Crystal; Space group; System; Functional; Magnetic moment [μB/atom]; measured
trigonal indium chromium tin fluoride (InCrSnF6); #156; -; r2SCAN+U+rVV10; 0.33; -
tetragonal Sr2EuAl intermetallic; #99; -; HISS; 1.83; -
monoclinic IrRhCo8 intermetallic; #10; superlattice period 1 + 1; r²SCAN; 1.65; -
monoclinic iron oxide (Fe5O7); #8; -; r2SCAN+U; 0.33; -
olivine-type CoCaGeO4; -; -; r2SCAN+U; 0.43; -
tetragonal CoRh2Sb; -; -; r²SCAN; 0.55; saturation moment per atom 0.65 μB (tetragonal D0_22 Heusler, single crystal, 2 K, magnetometry)
monoclinic FePd8Al2 intermetallic; #12; -; r²SCAN; 0.35; -
orthorhombic cesium zinc vanadium sulfide (Cs2ZnVS4); #70; -; r2SCAN+rVV10; 0.00; -